DFT (LDA) gives a sheet of LaFAt2 (space group R3m) (2 layers) (remark: doubtful: the result may have an error that comes from the set-up or the analysis) a surface electron affinity χ of 3.90 eV. r2SCAN with HSE06 band edges predicts that Ge_i in trigonal barium tetragermanate (space group P321) (remark: further charges may be stable; The perfect crystal gains by a distortion that a defect or a carrier set off in another calculation, so it is probably unstable at 0 K, and these numbers are for the undistorted form) has a 300 K emission peak width (FWHM) for capture of a CBM electron by the +4 charge state of 0.67 eV. r2SCAN with HSE06 band edges gives Sb_Sn in chalcopyrite MgSnP2 a (+1/0) CTL above the VBM of 1.51 eV, a (+1/0) CTL below the CBM of 0.59 eV, a (0/-1) CTL above the VBM of 1.93 eV and a (0/-1) CTL below the CBM of 0.16 eV. DFT-PBEsol gives As_Te in tetragonal Mg2CdHgTe4 (space group I-4) (1 in 16) a substitution energy E_sub of 1.57 eV. DFT (r2SCAN) predicts that tetragonal gadolinium orthovanadate (space group I41/a) (at 300 K) has a cubic anharmonicity of the forces at classical thermal amplitudes as a percentage of the harmonic term of 14, a four-phonon percentage of the total scattering rate of heat-carrying phonons of 3 and a wave-like tunneling share of κL in percent of 5. DFT (r2SCAN) predicts that orthorhombic Fe2NiSn3 (space group Cmmm) has a maximum local magnetic moment of 2.54 Bohr magnetons, a magnetization of 0.00 T, a magnitude of the spin polarization at the Fermi level of 0.00 % and a FM stabilisation energy against the most favourable competing order of -33 meV per magnetic atom. HSE06+D3(BJ) predicts that monoclinic zirconium trisulphide (space group P21/m) (+1.5% uniaxial strain along [010]) (remark: without LO-TO splitting) has a highest Γ-point phonon frequency of 556 cm⁻¹. When unstrained ZrS3 (P21/m) is measured, the highest zone-centre phonon is 525 cm⁻¹ (Raman). hybrid DFT (HSE06) gives Ca on Hf's site next to Sr on Hf's site in monoclinic HfO2 (space group P21/c) (remark: the host may rearrange around Ca_Hf–Sr_Hf(0); the host may rearrange around Ca_Hf–Sr_Hf(-1)) a (0/-1) CTL above the VBM of 0.80 eV and a (0/-1) CTL below the CBM of 4.88 eV. hybrid DFT (HSE06) predicts that monoclinic Na2Ag2CdCl6 (space group C2/m) has a computed min. direct gap of 4.01 eV and a computed SOC-corrected band gap of 3.75 eV. hybrid DFT (HSE06) gives the In_Si–V_Si pair in diamond cubic elemental silicon (space group Fd-3m) (remark: the host may rearrange around v_Si(-2)) a pair binding energy (Fermi level at the conduction band minimum, positive if bound) of 1.40 eV. DFT (r2SCAN) gives tetragonal Tb2Hf2O5S2 (space group I4/mmm) a splitting of the top two valence bands of 0.00 eV. DFT (r2SCAN) predicts that Zn3Ta2Se3 (space group Pmc21) has a computed band gap Eg of 0.00 eV. r2SCAN with HSE06 band edges gives P on N's site in Cu3N (space group Pm-3m) (in equilibrium with the phases into which the crystal would decompose) a charge-state 0 formation energy (EF at the VB maximum) of 2.35 eV. hybrid DFT (HSE06) predicts that tetragonal LaMnSb2 (space group P4/nmm) (on the lattice of YMnSb2) has a mean density of states in a window of roughly ±0.2 eV centred on EF of 0.454 states/eV per atom, a spin polarisation in the vicinity of the Fermi level of 14.17 % and a largest on-site spin moment of 4.005 Bohr magnetons. hybrid DFT (HSE06) gives Cl_O in a-La18.18Si18.18O63.64 (remark: this method failed its lab check; a learned potential made the glass; the carrier often lies away from the defect) a standard deviation of the (+1/0) charge transition level above the VBM across sites of 0.27 eV, a standard deviation of the (0/-1) charge transition level above the VBM across sites of 1.02 eV and a standard deviation of the (+1/-1) charge transition level above the VBM across sites of 0.55 eV. DFT (r2SCAN) predicts that orthorhombic Y4InS2 (space group Cmcm) has a shear modulus of 40 GPa and an E of 103 GPa. r2SCAN + spin-orbit coupling predicts that SrSiP2 (space group I-42d) has an undoped electrical conductivity over relaxation time at 900 K of 0.00051 ×10¹⁸ per Ω m s. DFT (r2SCAN) predicts that monoclinic Ni4PtSe8 (space group C2/m) has a bulk resistivity times mean free path along the axis where the product is largest of 24.0 ×10⁻¹⁶ Ω m². r2SCAN+U predicts that triclinic Cr4O7 (space group P-1) has a 3d-projected local density of states at the Fermi level per eV per chromium atom of 0.33 and a 2p-projected local density of states at the Fermi level per eV per oxygen atom of 0.18. Boltzmann equation in the hybrid HSE06+D3 gives orthorhombic vanadium oxymonochloride (space group Pmmn) (temperature: 300) (remark: without scattering by spins) an average lattice thermal conductivity at 300 K from the Boltzmann transport equation (HSE06) of 17.67 W m-1 K-1, a lattice thermal conductivity along the least conductive direction at 300 K (BTE, HSE06) of 2.46 W m-1 K-1 and a ratio of largest to smallest principal lattice thermal conductivity at 300 K from the phonon Boltzmann equation at the HSE06 level of 10.86. r2SCAN + spin-orbit coupling gives WC-type tantalum(III) nitride (remark: The undoped crystal's own electrons and holes change the coefficient by 10 μV/K or more up to 10¹⁹ per cm³ at 300 K, up to 10²⁰ at 600 K and up to 10²⁰ at 900 K, and the second set's often at heavier doping and lower temperature too. Those values hang on the overlap, and on giving electrons and holes the same relaxation time. r2SCAN can close a real gap. HSE06 gives these bands no gap) an intrinsic S at T = 300 K (DOS scattering model) of 60 μV/K, an intrinsic S at T = 600 K (DOS scattering model) of 52 μV/K and an intrinsic S at T = 900 K (DOS scattering model) of 48 μV/K. r2SCAN+rVV10 predicts that Pt_Al[0] (11-fold site) in trigonal Co2PtCu4Al3 (space group P3m1) (30-atom cell, from the pure elements) has a defect formation energy of -0.54 eV. DFT (r2SCAN) predicts that a film of ScGa2 on Si(100) has an interfacial energy of 0.70 J/m2. Boltzmann equation in the hybrid HSE06 predicts that trigonal actinium sesquioxide (space group P-3m1) has a relative coherence contribution to the lattice thermal conductivity at 300 K (BTE, HSE06) of 6.90 %, a ratio of largest to smallest principal lattice thermal conductivity at 300 K from the phonon Boltzmann equation at the HSE06 level of 1.17, a κL along the lowest-κL direction (HSE06, 300 K) of 2.75 W m-1 K-1, a HSE06-BTE average phonon linewidth normalized by frequency at 300 K of 4.13 % and an average lattice thermal conductivity at 300 K from the Boltzmann transport equation (HSE06) of 3.06 W m-1 K-1.